Computed values

| Crystal | Symmetry | observed | Theory | Remark | Result |
|---|---|---|---|---|---|
| Rb2NiOs3O12 | C2 | - | r²SCAN | - | largest sphere-integrated spin magnetic moment 1.39 μ_B |
| wulfenite (PbMoO₄) | - | C11 109 GPa (ultrasound velocities), C12 68 GPa (wulfenite, 298 K), C13 50.7 GPa (single crystal, 293 K), C33 92 GPa (ultrasound velocities), C44 26.7 GPa (single crystal), C66 35.4 GPa (wulfenite, single crystal, 298 K) | RPBE | from a calculation that gave no moduli | C11 72.8 GPa; C12 55.0 GPa; C13 39.1 GPa; C33 66.7 GPa; C44 15.0 GPa; C66 21.2 GPa |
| Y₂HfN₃ | P3̄m1, #164 | - | GGA-PBEsol | - | lowest zone-centre optic mode frequency (negative when imaginary) 109.2 1/cm; ρ_ab (phonon-limited, 300 K) 13.16 micro-ohm cm; c-axis electron-phonon resistivity at 300 K 16.13 micro-ohm cm; λ_e-ph 0.357; mean free path of electrons at 300 K 11.60 nm |
| ScOBr | R3̄m, #166 | - | r2SCAN+rVV10 | - | ρ 4.40 g/cm^3; signed distance to the hull of all other phases (positive above) 6 meV per atom; E_coh 5.92 eV per atom |